Simulation summary

Sr₂Cu₃O₅ in No. 65 | PBEsol+DMFT | linear specific heat coefficient γ: 10.45 mJ/(mol K²)
CaRhN in No. 123 | PBEsol+DMFT | linear specific heat coefficient γ: 4.401 mJ/(mol K²)
CrV₂CN₂ in No. 139 | PBEsol+DMFT (remark: not the ground state) | linear specific heat coefficient γ: 20.532 mJ/(mol K²)
SrRu₂SiP in No. 107 | PBEsol+DMFT | linear specific heat coefficient γ: 5.375 mJ/(mol K²)
Pt₈NiPd in No. 83, +0.8% (001) biaxial strain | PBEsol+DMFT | linear specific heat coefficient γ: 47.04 mJ/(mol K²)
Be₆NiZn(112̄0) slab in No. 166, 9.2 Å thin film | PBEsol+DMFT | linear specific heat coefficient γ: 4.968 mJ/(mol K²)
γ′-Ni3Al in Pm-3m, +2.4% biaxial strain in the (110) plane | PBEsol+DMFT | linear specific heat coefficient γ: 22.304 mJ/(mol K²); vs measured: unstrained Ni3Al (Cu3Au type, Pm-3m): Sommerfeld coefficient 10.74 ×10⁻⁴ k_B/K per atom (zero field, fit with spin-fluctuation term, low-temperature heat capacity)
Ni₉AuSn₂ in No. 123 | PBEsol+DMFT | linear specific heat coefficient γ: 75.54 mJ/(mol K²)
PtPd2Tl in P4/mmm, +1.6% biaxial strain in the (001) plane | PBEsol+DMFT | linear specific heat coefficient γ: 6.216 mJ/(mol K²)
BaRhSi in No. 198 | PBEsol+DMFT | linear specific heat coefficient γ: 6.315 mJ/(mol K²)
VPt in P4/nmm | PBEsol+DMFT | linear specific heat coefficient γ: 4.708 mJ/(mol K²)
CaMgTi₄O₈ in No. 38 | PBEsol+DMFT | linear specific heat coefficient γ: 25.23 mJ/(mol K²)
Zr₃NbC₄ in No. 65 | PBEsol+DMFT | linear specific heat coefficient γ: 4.368 mJ/(mol K²)
TaMoIr₂Co₄ in No. 38 | PBEsol+DMFT | linear specific heat coefficient γ: 23.776 mJ/(mol K²)
Pd₄Ni₂Pt₃ in No. 42 | PBEsol+DMFT | linear specific heat coefficient γ: 58.797 mJ/(mol K²)
Mg₂ZrRu₄Ge in No. 123 | PBEsol+DMFT | linear specific heat coefficient γ: 21.568 mJ/(mol K²)
ordered Y₂Zr₀.₅Ti₀.₅Zn₃ in No. 12 | PBEsol+DMFT | linear specific heat coefficient γ: 25.674 mJ/(mol K²)
Ni₄In₃Sn₂Sb in No. 156 | PBEsol+DMFT | linear specific heat coefficient γ: 10.23 mJ/(mol K²)
Pd₄Ge in No. 10 | PBEsol+DMFT | linear specific heat coefficient γ: 3.960 mJ/(mol K²)
YNi₂P₂ in No. 129 | PBEsol+DMFT | linear specific heat coefficient γ: 4.565 mJ/(mol K²)
Ni8N in Fm-3m, (111) surface, 16.4 Å film | PBEsol+DMFT | linear specific heat coefficient γ: 87.885 mJ/(mol K²)
PdNi₄ in No. 12 | PBEsol+DMFT | linear specific heat coefficient γ: 120.05 mJ/(mol K²)
hexagonal MoP | PBEsol+DMFT | linear specific heat coefficient γ: 2.006 mJ/(mol K²); vs measured: Sommerfeld coefficient 2.38 mJ/(mol K²) (from the heat capacity, on a single crystal)
Zr₃Fe₂Cu in No. 123 | PBEsol+DMFT | linear specific heat coefficient γ: 12.744 mJ/(mol K²)